Computed values

MgGaAl3 (space group P21/m); DFT-r2SCAN; density of states at the Fermi energy: 0.35 per eV per atom
P-6m2 TaN(10-10) on F-43m AlAs(110); r²SCAN+rVV10 with HSE06 band edges (remark: this method failed a lab check: a barrier's change between two metals on one substrate); n-SBH: 0.931 eV; p-SBH: 1.05 eV
cubic Pd₃V (space group Pm3̄m); optB88-vdW; net magnetization: 0.32 μB per atom
Pm-3m PrMg(100) on P63mc PbI2(0001) [4H polytype]; r²SCAN+rVV10; d_min (film–substrate): 3.29 Å; interface dipole: -1.85 eV
orthorhombic Ag₅PdCa₆ (space group Cmmm); DFT-r2SCAN; ρλ figure of merit along the worst transport axis: 11.1 ×10⁻¹⁶ Ω m²
orthorhombic ThS₂ (100) contacted by cubic Ag (100); r²SCAN+rVV10 with HSE06 band edges (remark: this method failed a lab check: a barrier's change between two metals on one substrate); n-SBH: -0.220 eV; p-SBH: 1.87 eV
orthorhombic AlTi₂Ge₃ (space group Amm2); DFT-r2SCAN; cell volume per atom: 15.8 Å^3/atom
Y2CBr2 (space group R-3m); r²SCAN+rVV10; bulk modulus B: 41 GPa
cubic Co₂MnSi (110) grown on cubic BeTe (110); r²SCAN+rVV10 (remark: this method failed a lab check: work of separation); work of interfacial separation: 1.79 J/m²
cementite (iron carbide) (space group Pnma); AM05; Fe spin moment: 1.70 μ_B
orthorhombic Na₄TlCl₅ (space group Immm); vdW-DF-cx; electron effective mass m*: 1.07 m0
orthorhombic AlHf₃Sc₂ (space group Cmmm); DFT-r2SCAN; Sc–Al nearest-neighbor distance: 3.05 Å; Sc–Hf nearest-neighbor distance: 3.07 Å; nearest-neighbour Hf–Hf distance: 3.09 Å
tetragonal Mg₅SSe₄ (space group I4̄); DFT-PBEsol; bulk modulus B: 50 GPa
K3PoF (space group Pm-3m); r²SCAN+rVV10; shear elastic modulus: 15.9 GPa; Young's modulus E: 38.9 GPa; Poisson's coefficient ν: 0.22; mass per unit volume: 3.89 g/cc; modulus of hydrostatic compression: 23.2 GPa; universal elastic anisotropy index: 0.02
cubic CsCdCl3 (space group Pm-3m), +4.5% biaxial strain in the (001) plane, other dimensions held; HSE06@PBE; calculated band gap: 2.75 eV [measured: unstrained CsCdCl3 (P63/mmc): optical gap 4.75 eV (optical absorption)]
cubic RhNbTaTi (space group F4̄3m); DFT-r2SCAN; λ at the reflectance dip: 740 nm; reflectance at the local minimum of the reflection spectrum: 61 %
hexagonal AuK₃Rb₂P₂ (space group P6₃/mmc); r²SCAN+rVV10 shifted to the HSE06 gap; n_o(589 nm): 2.58; n (E ∥ c, λ = 589 nm): 4.49
cubic RhMoVTi (space group F4̄3m); DFT-r2SCAN; interband ε_2 at 0.5 eV: 53; interband ε_2 at 0.75 eV: 64; interband ε_2 at 1 eV: 59; interband ε_2 at 1.25 eV: 53; interband ε_2 at 1.5 eV: 51; interband ε_2 at 2 eV: 45
orthorhombic BiMg₂O₆As (space group Cmcm); DFT-r2SCAN; V_zz(Bi): -39.1 ×10²¹ V/m²; asymmetry parameter of the electric field gradient at Bi: 0.24; Bi NQCC (absolute value): 399 MHz; max. NQR freq. (Bi): 66.1 MHz; V_zz(Mg): 1.33 ×10²¹ V/m²; asymmetry parameter of the electric field gradient at Mg: 0.48
cubic Pd (111) grown on rhombohedral ZrCl₂ (0001); r²SCAN+rVV10; d_min (film–substrate): 2.75 Å; interface dipole: 1.12 eV
monoclinic TaRaNaSe₄ (space group P2₁/m); r²SCAN+rVV10; Bader volume averaged over Na sites: 10.5 Å³; Bader volume averaged over Ra sites: 32.1 Å³; Bader volume averaged over Ta sites: 15.8 Å³; Bader volume averaged over Se sites: 39.6 Å³
monoclinic RbLuS₂O₈ (space group P2/c), calculated at 600 K; DFT-r2SCAN; third-order anharmonic force in classically sampled thermal configurations as a percent of the harmonic force: 17
D022 Pd₃Nb; HISS; average DOS within approximately ±0.4 eV of the Fermi level: 0.331 states/eV per atom
Sr2CuO3 (space group Immm); DFT-r2SCAN; hole effective mass along [010]: 0.27 m0; c-axis hole effective mass: 9.9 m0